Simulation summary

crystal & space group & case & measured & functional & calculated E_gap [eV] \\
\hline
tetragonal SnGeSi4 & I-4m2, tetragonal & -1.5% equibiaxial strain in (001) & - & r²SCAN0 & 1.48 \\
Ti2Pt2GeSi & Pm & - & - & HSE06 hybrid DFT & 1.65 \\
alpha-SnS & Pnma & - & band gap = 1.08 eV (300 K, optical absorption) & HSE06, corrected for spin-orbit coupling & 1.31 \\
BaS6 & C2/c & - & - & HSE06 hybrid DFT & 1.82 \\
hexagonal Ga3Pd2Y3Ge & P-62m, hexagonal & - & - & HSE06 hybrid DFT & 0.00 \\
rhombohedral Pd7Ta6 & R-3m, rhombohedral & - & - & HSE06 hybrid DFT & 0.00 \\
monoclinic LiS8 & Cm, monoclinic & - & - & rMS-RPBEl & 0.00 \\
orthorhombic SnSSe & I2_12_12_1, orthorhombic & - & SnSSe (alloy, P-3m1): band gap = 1.59 eV (nanostructure, diffuse reflectance) & M06-2X & 4.94 \\
LiTlVI6 & C2 & - & - & r²SCAN+U+rVV10 & 0.00 \\
MgNb6O16 & P1 & - & - & HSE06 hybrid DFT & 3.77 \\
monoclinic MgGeB2O6 & C2/c, monoclinic & - & - & HSE06 hybrid DFT & 5.71 \\
tetragonal FeRb2F5 & P4/mmm, tetragonal & - & - & HSE06 hybrid DFT & 4.79 \\